Calculated properties

| compound | space group | lab value | theory | result |
|---|---|---|---|---|
| Cu2ScGaO4 | P-3m1 | - | HSE | computed lowest direct bandgap 3.65 eV; computed E$_{g}$ (with SOC) 2.51 eV |
| RbKEu2As2 | P4mm | - | HSE | computed lowest direct bandgap 1.36 eV |
| Ca$_{2}$V$_{2}$O$_{7}$ | P-1, No. 2 | band gap = 2.67 eV (powder, UV-visible absorption edge) | HSE | computed lowest direct bandgap 4.59 eV; computed E$_{g}$ (with SOC) 4.56 eV |
| Ge$_{3}$As$_{2}$P | C2/m, No. 12 | - | HSE | computed lowest direct bandgap 1.40 eV |